Computed values

formula  space group  case  method  remark  result  observed
BaAgSb0.267P0.733  P63/mmc, No. 194  disordered solid solution  r²SCAN+rVV10  -  average Ag–P nearest-neighbor distance 2.60 Å; average Ag–Sb nearest-neighbor distance 2.78 Å  -
ZnNaRbS2  C2/c, No. 15  [010]–[100] shear strain: +3.6%  PBEsol  -  lowest ω_opt(Γ) (< 0 if imaginary) 41.72 cm^-1; mean electronic dielectric constant ε∞ 4.119; orientationally averaged refractive index in the long-wavelength limit 2.030  -
MnZn2Cl6  C2/c, No. 15  -  r²SCAN+U+rVV10 shifted to the HSE06 gap  -  long-wavelength refractive index 1.80; high-frequency dielectric constant 3.25; refractive index at 589 nm 1.83; birefringence in the long-wavelength limit 0.007; birefringence at 589 nm 0.006; Abbe number Vd 40  -
YEr2TbN4  P2/m, No. 10  -  HSE06  4f levels left out  computed Eg (direct) 0.94 eV  -
rock salt BaSe  -  -  PBE  -  polycrystalline shear modulus G 21.2 GPa; isotropic Young's modulus 53.3 GPa; Poisson's ratio (polycrystalline average) 0.253; elastic stiffness constant C11 80.1 GPa; elastic stiffness constant C12 14.0 GPa; elastic stiffness constant C13 14.0 GPa  -
V3ZrCN3  Amm2, No. 38  -  HSE06  -  density of electronic states g(E) within roughly 0.2 eV on either side of the Fermi level 0.244 states/eV per atom  -
θ-Al2O3  C2/m, No. 12  N replacing O adjacent to an Al vacancy  HSE06  N_O–v_Al(+2) can rearrange into a lower defect; N_O–v_Al can rearrange into a lower defect  (+2/+3) charge transition level above the VBM 1.55 eV; (+2/+3) charge transition level below the CBM 5.02 eV; (+1/+2) charge transition level above the VBM 1.78 eV; (+1/+2) charge transition level below the CBM 4.79 eV  -
Mo2BiAgO8  I-4, No. 82  -  r²SCAN shifted to the HSE06 gap with spin–orbit coupling  -  long-wavelength refractive index 2.37; high-frequency dielectric constant 5.61; refractive index at 589 nm 2.49; birefringence in the long-wavelength limit 0.106; birefringence at 589 nm 0.137; Abbe number Vd 14  -
Cu2Mn2Sr3As4  P-3m1, No. 164  -  r2SCAN  -  elastic shear modulus 43.1 GPa; Young's modulus 105 GPa; Poisson ratio (ν) 0.21; density ρ 5.32 g/cm^3; bulk modulus (K) 60.1 GPa; elastic anisotropy (universal index) 0.09  -
Mg4B6O12Se  I-43m, No. 217  -  r2SCAN  -  principal component of the electric field gradient at the selenium site 0.00 ×10²¹ V/m²  -
Cs5AsP4Se12  P42/m  -  HSE06  -  computed E_gap 2.39 eV  -
Ru2Cs2OF10  P2/c, No. 13  -  r2SCAN  -  F 2p electron count per atom (filled states) 5.5; centroid of the occupied F 2p PDOS (E_VBM = 0) -2.96 eV  -
Al4Pt3RhLa2  P-4m2, No. 115  -  r2SCAN  -  ⟨V_Bader⟩(La) 21.0 Å³; ⟨V_Bader⟩(Rh) 24.1 Å³; ⟨V_Bader⟩(Pt) 32.1 Å³; ⟨V_Bader⟩(Al) 7.5 Å³  -
BaBiBS4  C2/m  La on Ba's site  HSE06  -  (+1/+2) charge transition level above the VBM 0.55 eV; (+1/+2) charge transition level below the CBM 2.23 eV  -
Ni3Zn2As  R-3m  -  r2SCAN  -  abs(CQ) for Zn 12.9 MHz; highest Zn NQR frequency 3.88 MHz; principal component of the electric field gradient at the arsenic site -12.0 ×10²¹ V/m²; EFG asymmetry parameter η at the As site 0.00; abs(CQ) for As 90.4 MHz; highest As NQR frequency 45.2 MHz  -
Be2SeTe  I-42d  -  r2SCAN  -  strong optical absorption onset E_onset at 10 μm⁻¹ 4.450 eV; reflectance R at λ = 589 nm 20.88 %; refractive index at 589 nm 2.683; imaginary part of the refractive index at 589 nm 0.000; refractive index at 193 nm 2.603; imaginary part of the refractive index at 193 nm 2.885  -
AgPt2Mg4  Immm, No. 71  spin polarization neglected  r2SCAN  -  density ρ 8.43 g/cm^3; atomization energy per atom 3.61 eV/atom; total DOS at the Fermi energy 0.283 per eV per atom  -
Ga3AuY2  P3m1, No. 156  -  r2SCAN  -  reflectivity for light of wavelength 450 nm 54 %; reflectivity for light of wavelength 550 nm 61 %; reflectivity for light of wavelength 633 nm 58 %; reflectivity for light of wavelength 650 nm 57 %  -
TaYN2O  Ima2, No. 46  -  MACE-MPA-0 (machine-learned potential)  -  formation energy -1.98 eV/atom  -
InPt  C2/m, No. 12  -  r2SCAN  metallic, and in good metals electrons carry most of the heat  ratio of bulk to shear moduli (K/G) 3.02; longitudinal speed of sound 3.93 km s⁻¹; sound velocity vT (shear mode) 1.89 km s⁻¹; Debye velocity 2.12 km s⁻¹; θD 237 K; minimum lattice thermal conductivity 0.61 W/(m K)  -
PbIn2Br2I2  C2/m, No. 12  +2.4% equibiaxial strain in (100)  PBEsol  -  lowest ω_opt(Γ) (< 0 if imaginary) 23.90 cm^-1; mean electronic dielectric constant ε∞ 7.056; orientationally averaged refractive index in the long-wavelength limit 2.656  -
PtY2La  Cmcm, No. 63  -  r2SCAN  -  principal component of the electric field gradient at the lanthanum site -9.40 ×10²¹ V/m²; EFG asymmetry parameter η at the La site 0.45; abs(CQ) for La 46.8 MHz; highest La NQR frequency 9.82 MHz; principal component of the electric field gradient at the yttrium site 1.80 ×10²¹ V/m²; EFG asymmetry parameter η at the Y site 0.24  -
C10H20O4  P-1, No. 2  -  r²SCAN+rVV10  -  average net Bader charge per C atom 0.31 e; average net Bader charge per H atom 0.08 e; average net Bader charge per O atom -1.17 e  -
CrInTe4  C2/m, No. 12  -  r²SCAN+rVV10  -  nearest-neighbour Cr–Te distance 2.75 Å; nearest-neighbour In–Te distance 2.94 Å  -
SnSc5Se4  I4/m, No. 87  -  r2SCAN  -  formation energy -1.58 eV/atom  -
PdRuYSi2  I-4m2, No. 119  -  PBEsol  -  bulk resistivity at room temperature 19.7 μΩ-cm  -
Na2UO5B  Cmcm, No. 63  -  HSE06  -  computed E_gap 3.56 eV  -
HfN/AlGaN2(10-10) contact  -  -  r2SCAN  -  energy per unit interface area 0.00 J/m2  -
ZrZnCu2Se4  I-42m, No. 121  -  PBEsol  doubtful  mean electronic dielectric constant ε∞ 10.54; orientationally averaged refractive index in the long-wavelength limit 3.246  -
ThCr2Si2-type Co2SrP2  -  (101)-oriented surface, terminated by half a layer of Sr over Co  r2SCAN  -  site-projected magnetic moment of the outermost Co atoms 1.14 μ_B  -
ZnTe  P-3m1, No. 164  -  r²SCAN+rVV10  -  E_exfol 15.6 meV/Å²; energy cost per atom of exfoliating a layer 62 meV atom⁻¹; exfoliation energy relative to a lower-energy bulk stacking 15.8 meV/Å²; depth of the monolayer valence band maximum below the vacuum level 5.28 eV  -
alpha-Ti3SiC2  -  -  optB88-vdW  -  average volume per atom 12.1 Å³/atom  volume = 11.96 Å³/atom (diffraction)